Computed values

Q: What does r2SCAN+U give for Er2Cu(SO4)2(TeO3)2 (P-1)?
A: The max. spin moment in a sphere (excl. 4f moments) is 0.72 Bohr magnetons.

Q: What does r2SCAN+rVV10 give for orthorhombic PdS2?
A: The mean atomic volume is 19.1 A^3/atom.
Measurements on it find a volume of 18.99 Å³/atom (diffraction).

Q: What does DFT (r2SCAN) give for ordered Hf0.25Zr0.75Pd (Pm, monoclinic)?
A: The calculated energy band gap is 0.00 eV.

Q: What does DFT (r2SCAN) give for YPd2Al(10-10) surface (P63/mmc, hexagonal) (outermost layer a half-occupied layer of Al, subsurface YPd2)?
A: The isotropic surface stress f (tensile positive) is 0.8 N/m.

Q: What does r2SCAN with spin–orbit coupling give for TiTaCrRu (P4mm)?
A: The spin magnetization is 0.16 T.

Task: estimate the DFT (r2SCAN) result for the inner-shell 3d electrons of La atoms in La3HfSb5 (P63/mcm, hexagonal) (reference: fcc lanthanum, in space group 225).
Answer: initial-state core-level shift -0.03 eV

Q: What does DFT (PBEsol) give for FePbF6 (R-3, rhombohedral)?
A: The lowest Γ-point phonon frequency excluding acoustic modes (imaginary reported as negative) is 21.62 1/cm.

Task: estimate the hybrid DFT (HSE06) result for calcite-type ScBO3 (R-3c).
Answer: calculated lowest direct bandgap 6.30 eV

Task: estimate the strained cells' stresses (r2SCAN+U) result for KTl3Cu4O4 (Cm, monoclinic) (temperature: 300, bands: hse06, carriers: holes, doping: 19).
Answer: longitudinal elastic constant supplied to AMSET 43 GPa

Q: What does N12 give for a Ge_N center (site 6 of 8) in ZnN6 (C2, monoclinic) (1 out of 48)?
A: The M_tot per cell is 1.001 Bohr magnetons and the highest spin moment of any atom is 0.332 Bohr magnetons.

Task: estimate the LDA (VWN) result for Pb2CdSnTe4 (R3m) (at 2 GPa) (remark: doubtful: the gap is so narrow that the bands may be crossed or inverted).
Answer: calculated minimum direct band gap 0.471 eV

Q: What does r2SCAN with spin–orbit coupling give for Co3Ni2 (R-3m, rhombohedral)?
A: The spin magnetization is 1.52 T.
Experimentally, Ni0.4Co0.6 (alloy, fcc, Fm-3m) has a saturation magnetisation of 1.4 T.

Q: What does HISS+SOC give for the (100) surface of InGa3Al2N6 (C2) (14.4 Å film)?
A: The calculated energy band gap is 3.55 eV.

Task: estimate the hybrid DFT (HSE06) result for AgCrCl6 (C2/m, monoclinic).
Answer: maximum absolute local magnetic moment on Cr (atomic-sphere integration) 2.68 Bohr magnetons, maximum absolute local magnetic moment on Ag (atomic-sphere integration) 0.17 Bohr magnetons and maximum absolute local magnetic moment on Cl (atomic-sphere integration) 0.13 Bohr magnetons

Task: estimate the hybrid DFT (HSE06) result for MgZnO2 (I41/amd).
Answer: formation energy per atom -2.11 eV atom⁻¹

Q: What does DFT (r2SCAN) give for GdY15O24 (C2, monoclinic) (remark: without LO-TO splitting)?
A: The top zone-centre optical mode is 591 1/cm.

Task: estimate the r2SCAN with spin–orbit coupling result for electrons in GaTaO4 (C2/m).
Answer: thermopower at 300 K for a doping level of 1e+18 cm⁻³ -670 μV K⁻¹, thermopower at 300 K for a doping level of 1e+19 cm⁻³ -472 μV K⁻¹, thermopower at 300 K for a doping level of 1e+20 cm⁻³ -274 μV K⁻¹ and thermopower at 300 K for a doping level of 1e+21 cm⁻³ -94 μV K⁻¹

Task: estimate the r2SCAN with HSE06 band edges result for a H_i center in AlV3O9 (C2/c, monoclinic).
Answer: charge-state transition level (+1/0) referenced to the VBM 2.74 eV and charge-state transition level (+1/0) under the CBM 1.15 eV

Q: What does rVV10 give for a Te_S center (site 7 of 8) in HfNbSn2S8 (P3m1, trigonal) (1 out of 24) (remark: doubtful: the cells may differ in a second way, such as a distortion that only some of them made, so their differences needn't come from the stated change)?
A: The density of states within about 0.4 eV of the Fermi energy is 0.248 states/eV per atom.

Q: What does DFT (r2SCAN) give for Nb5Ni (P4/mmm, tetragonal)?
A: The theoretical density is 8.635 g/cm³, the mean NN distance is 2.775 angstrom, the unit-cell parameter a is 3.280 angstrom, the unit cell dimension c is 9.351 angstrom and the ⟨d_NN⟩ (Ni site, 8-fold coordination) is 2.722 angstrom.

Q: What does DFT (r2SCAN) give for AcCuTeO6 (P312, trigonal)?
A: The mean atomic volume is 13.9 A^3/atom.

Task: estimate the r2SCAN+rVV10 result for AuGaTe2 (Ibam, orthorhombic).
Answer: V_zz at the Ga nucleus 0.40 ×10²¹ V/m², η_Q(Ga) 0.98, magnitude of e²qQ/h at the Ga site 1.66 MHz, max. NQR freq. (Ga) 0.955 MHz and V_zz at the Te nucleus -16.1 ×10²¹ V/m²

Task: estimate the HSE06+BSE result for KZnN3O6 (R3, rhombohedral) (with the lattice vectors of KCdN3O6).
Answer: E_B of the lowest-lying direct exciton 3.072 eV and energy of the lowest optically active exciton 3.006 eV

Task: estimate the r2SCAN+U result for TlNi(CO3)2 (R-3, rhombohedral).
Answer: in-plane (ab) electron effective mass 2.1 m₀ and electron m* (∥ c) 7.8 m₀